Formula; Symmetry; System; Functional; Volume [Å3/atom]; experiment
O7Pb2Ta2; Cmc21; -; r2SCAN; 14.2; -
CoFeNi2Pt2; P-6m2; at 2 GPa; EAM (force field); 11.7; -
ordered In0.5Ga0.5S; I4/mcm; -; PET-OMAD-S (machine-learned potential); 22.3; -
Cs4Na2Li2Te3Se; Fmm2; -; LDA; 33.3; -
α-V2O5; Pmmn; -; PBEsol; 12.7; volume 12.65 Å³/atom (diffraction)
BaSb4O6; P4/mmm; -; MACE-MPA-0 (machine-learned potential); 16.5; -
Sb2Se2Te; R-3m; +2% uniaxial strain along [0001]; rVV10; 30.4; unstrained Sb2Se2Te (R3m): volume 28.79 Å³/atom (diffraction)
Sn2SiSe4; P21/c; -; r²SCAN+rVV10; 28.2; -
NaB15; Imma; -; BEEF-vdW; 7.9; volume 7.92 Å³/atom (diffraction)
Br2O2Rb2; P-3m1; -; r²SCAN+rVV10; 33.5; -
V5Rh6Ge; Immm; -; r2SCAN; 13.6; -
sodalite-type Al6Ca4O13; -; -; r2SCAN; 14.8; volume 15.12 Å³/atom (diffraction)